First-principles data

Calculations on LiGaSi2O6 [C2/c] with DFT-r2SCAN yield a theoretical Eg of 5.39 eV.

Calculations on InAl₃SbAs₃ [R3m, no. 160] with DFT-r2SCAN yield a theoretical Eg of 1.00 eV.

Calculations on K₂TlBiF₆ [R3, no. 146] with DFT-HSE06 yield a theoretical Eg of 5.18 eV.

When LiO (P63/mmc) is measured, the optical gap is 3.0 eV (powder, 295 K, UV/Vis diffuse reflectance). With DFT-HSE06, we obtain for LiO [P4₂/mnm, no. 136] a theoretical Eg of 5.49 eV.

Calculations on the (110) surface of HfAlC2 [P4/mmm] (11.3 Å film) with DFT-HSE06 yield a theoretical Eg of 0.00 eV.

With DFT-HSE06, we obtain for RaCoF₄ [P2₁, no. 4] a theoretical Eg of 5.13 eV.

With DFT-r2SCAN, we obtain for Y2Cu3Ga6 [P-62m] a theoretical Eg of 0.00 eV.

With DFT-r2SCAN, we obtain for defect chalcopyrite CdGa₂Te₄ a theoretical Eg of 1.60 eV.

With BEEF-vdW, we obtain for CaC2-type SrC₂ a theoretical Eg of 1.95 eV.

With HISS, we obtain for CdZnTe₂ [Pmm2, no. 25] a theoretical Eg of 2.15 eV.

With DFT-HSE06, we obtain for InTiIrO6 [P42nm] a theoretical Eg of 1.53 eV.

Calculations on Cs₂KHSe₂O₈ [C2/m, no. 12] with DD-r²SCANH+SOC yield a theoretical Eg of 8.84 eV.

Calculations on WSi₄C₅ [P3m1, no. 156] with DFT-PBEsol yield a theoretical Eg of 0.00 eV.

With an optimally tuned hybrid with spin-orbit coupling, we obtain for RbBa2P5O15 [Pc] (on the r2SCAN structure) a theoretical Eg of 9.31 eV.

With DFT-HSE06, we obtain for Na₃CuTa₄O₁₂ [P4̄m2, no. 115] a theoretical Eg of 1.57 eV.

With DFT-r2SCAN, we obtain for Ce₃Os₄Ge₁₃ [P4₂mc, no. 105] a theoretical Eg of 0.00 eV.

Calculations on CrFe₄Pd [F4̄3m, no. 216] with DFT-r2SCAN yield a theoretical Eg of 0.00 eV.

Calculations on Ru₂InSn [Fm3̄m, no. 225] with DFT-r2SCAN yield a theoretical Eg of 0.00 eV.

With r²SCAN+rVV10, we obtain for C9H7AgN2 [P21] a theoretical Eg of 3.08 eV.

With PBEsol+DMFT, we obtain for Ti₂SnP [P6₃/mmc, no. 194] a theoretical Eg of 0.00 eV.

With M06-SX, we obtain for SrZnBiSb [I4/mmm] a theoretical Eg of 0.00 eV.

Calculations on Ca₃SiP₄ [Pnma, no. 62] with DFT-HSE06 yield a theoretical Eg of 1.92 eV.

Calculations on LiTlCe₂Br₈ [P2/m, no. 10] with DFT-HSE06 yield a theoretical Eg of 3.82 eV.

As measured, BiI3 (R-3) has a band gap of 1.73 eV (trigonal layered, bulk). With r²SCAN0, we obtain for rhombohedral BiI₃ [R3̄, no. 148] a theoretical Eg of 4.03 eV.